Simulation summary

KAlSn5 [Cmc21]; PBE; volume 32.7 Å³ per atom
diamond cubic Si [Fd-3m, #227], at a pressure of 2 GPa; r2SCAN+rVV10; volume 19.6 Å³ per atom [observed: Si (Fd-3m) at ambient pressure: volume = 20.02 Å³/atom (300 K, diffraction)]
tetragonal KMgAs [P4/nmm, #129]; r2SCAN; volume 26.7 Å³ per atom
tetragonal CsMnFeN2 [I-4m2, #119]; r2SCAN; volume 16.4 Å³ per atom
triclinic Al3BS6 [P1, #1]; r2SCAN; volume 20.1 Å³ per atom
K2NiF4-type Cs2CdCl4 [I4/mmm]; r2SCAN; volume 33.9 Å³ per atom [observed: volume = 33.36 Å³/atom (diffraction)]
wurtzite CdS; PBEsol; volume 24.7 Å³ per atom [observed: volume = 25.12 Å³/atom (diffraction)]
hexagonal LaRu2 [P63/mmc, #194]; PBEsol; volume 18.3 Å³ per atom [observed: LaRu2 (Fd-3m): volume = 19.05 Å³/atom (diffraction)]
trigonal HfMoSi [P3m1, #156]; r2SCAN; volume 17.7 Å³ per atom
tetragonal MgHg2S3 [I-4m2, #119]; PBE; volume 26.0 Å³ per atom
Cu2Sb-type MnAlGe [P4/nmm]; PBE; volume 14.9 Å³ per atom [observed: volume = 15.15 Å³/atom (diffraction)]
trigonal Fe2Al2Mo2O13 [P312, #149]; r2SCAN; volume 12.0 Å³ per atom